BEEF-vdW run on TiPtNiMg (F-43m) finished: volume = 15.0 Å³ per atom
r2SCAN meta-GGA run on orthorhombic dicobalt germanide (Pnma, orthorhombic) finished: plasma frequency = 3.25 eV, rms Fermi velocity = 2.84 ×10⁵ m/s, resistivity times mean free path = 15.7 ×10⁻¹⁶ Ω m², lowest plasma frequency = 2.81 eV, highest plasma frequency = 3.74 eV, resistivity times mean free path along best axis = 11.7 ×10⁻¹⁶ Ω m²
GGA-PBEsol run on tetragonal PaSn4 (P4/mmm, tetragonal) finished: bulk modulus = 80 GPa
GGA-PBEsol run on tetragonal MnGe4S5 (I4, tetragonal) (remark: not the ground state) finished: theoretical band gap = 0.21 eV
r2SCAN+U run on monoclinic Cs2PuBr5Cl (Cm, monoclinic) finished: energy of formation = -1.96 eV per atom
r2SCAN+SOC run on CaBi6V4O20 (P-1), holes finished: Seebeck coefficient at 600 K (doping 1e+18 per cm³) = 722 μV/K, Seebeck coefficient at 600 K (doping 1e+19 per cm³) = 523 μV/K, Seebeck coefficient at 600 K (doping 1e+20 per cm³) = 324 μV/K, Seebeck coefficient at 600 K (doping 1e+21 per cm³) = 119 μV/K
GGA-PBEsol run on tetragonal Ir4PdAuZn6 (I4/mmm, tetragonal) finished: density of states within about 0.4 eV of the Fermi level = 0.495 states/eV per atom
HSE06 hybrid DFT run on rhombohedral CrHfN2 (R-3m, rhombohedral) finished: theoretical band gap = 0.00 eV
GGA-PBEsol run on HfAgNiCu (Pmmm) (remark: without LO-TO splitting) finished: top optical phonon = 215 cm⁻¹
r2SCAN meta-GGA run on CuAuSe2S2 (P21/m) finished: theoretical least direct gap with spin-orbit coupling = 0.92 eV
r2SCAN meta-GGA run on trigonal NaCaAlF6 (10-10) (P321, trigonal), top layer F, then F, F and NaCaAl, from the bulk band edges finished: surface ionization energy = 9.81 eV
r2SCAN+rVV10 run on ThP(100) covered by LaSe(100), fit 2 finished: work of separation = 0.933 J/m², shortest distance across = 3.07 Å, contact potential = -0.655 eV
GGA-PBEsol run on tetragonal ordered Mg0.4Cd0.6Se (I-4m2, tetragonal), biaxially strained by +1% in the (001) plane finished: lowest optical phonon at the zone centre (negative if imaginary) = 35.44 cm⁻¹
r2SCAN+rVV10 run on SbAsSe3 (P21/c), neutral Se vacancy, Se-rich finished: defect formation energy = 1.09 eV
MEAM (force field) run on MoPt4 (I4/m), -1% biaxial strain in the (001) plane (remark: without LO-TO splitting) finished: top optical phonon = 197 cm⁻¹
r2SCAN meta-GGA run on K2PaNpN4 (P2/m) finished: cohesive energy = 5.19 eV/atom, density = 7.10 g/cm³, formation energy with spin-orbit coupling = -1.264 eV/atom
r2SCAN meta-GGA run on cubic ZrAl7 (Fm-3m, cubic) finished: plasma frequency = 6.58 eV, rms Fermi velocity = 7.82 ×10⁵ m/s, resistivity times mean free path = 9.77 ×10⁻¹⁶ Ω m²
r2SCAN meta-GGA run on cubic LaYZnIn (F-43m, cubic) finished: electrons per atom (filled shells, Zn 3d) = 10, band centre from the Fermi level (filled shells, Zn 3d) = -7.16 eV, electrons per atom (filled shells, In 5s) = 1.2, band centre from the Fermi level (filled shells, In 5s) = -5.50 eV, electrons per atom (filled shells, In 5p) = 2.5, band centre from the Fermi level (filled shells, In 5p) = -1.52 eV
r2SCAN+U run on monoclinic Cu3TiO4 (11-1) (P2/m, monoclinic), top layer O, then O and Cu3Ti, from the bulk band edges finished: surface ionization energy = 4.99 eV
r2SCAN meta-GGA run on orthorhombic Li2PdP2O7 (Imma, orthorhombic), T = 300 K finished: frequency below which heat is carried in 100 nm grains (50%) = 63 cm-1, frequency below which heat is carried in 100 nm grains (90%) = 221 cm-1
r2SCAN+rVV10 run on La6Bi2SbTe3 (C2/m) finished: states at Fermi level with spin-orbit coupling = 0.45 per eV per atom
PET-MAD-S 1.6 (machine-learned potential) run on MgCdS2 (P3m1) (remark: without LO-TO splitting) finished: top optical phonon = 331 cm⁻¹
r2SCAN meta-GGA run on antiperovskite La3InO, neutral vacant La site (Vac_La), 40-site supercell, all Δμ = 0 relative to the elemental phases finished: defect formation energy = 1.54 eV
r2SCAN meta-GGA run on orthorhombic NbRuP (Pnma, orthorhombic) finished: energy of formation = -0.93 eV per atom
AM05 run on monoclinic AgInZrTe3 (P21/m, monoclinic) (remark: doubtful: it includes the strain energy of another functional's geometry) finished: energy of formation = -0.49 eV per atom
r2SCAN+rVV10 run on monoclinic BaAgN (C2/m, monoclinic) finished: wavelength (dip in reflectance) = 670 nm, reflectance (dip in reflectance) = 40 %
r2SCAN+U run on monoclinic Ba2Ti6O13 (C2/m, monoclinic) finished: electron density of states mass = 8.0 m_e, effective density of conduction states at 300 K = 5.6e+20 per cm³, distance to the next conduction band of its spin = 0.01 eV, hole mass = 15 m_e, hole density of states mass = 11 m_e, effective density of valence states at 300 K = 9.4e+20 per cm³
r2SCAN+rVV10 run on hexagonal BN(0001) covered by TaSi2(10-10), fit 2 finished: shortest distance across = 2.51 Å, interface dipole = 0.856 eV
r2SCAN-L run on antiperovskite Sc3InN (Pm-3m), +2.4% biaxial strain in the (111) plane, other dimensions held finished: density of states within about 0.2 eV of the Fermi level = 0.539 states/eV per atom, energy relative to the unstrained cell = 15.66 meV/atom, mean in-plane stress, positive in tension = 6.083 GPa
r2SCAN meta-GGA run on triclinic Li11Nb12O36 (P1, triclinic) finished: hole mass (at 3° from a) = 4.0 m_e, hole mass (at 5° from the normal to the ac plane) = 14 m_e
r2SCAN meta-GGA run on monoclinic LaC2AtO6 (C2/c, monoclinic) finished: distance to the next valence band = 0.00 eV
r2SCAN meta-GGA run on weberite (Na2MgAlF7) finished: volume = 11.6 Å³ per atom [expt.: volume 11.72 Å³/atom (diffraction)]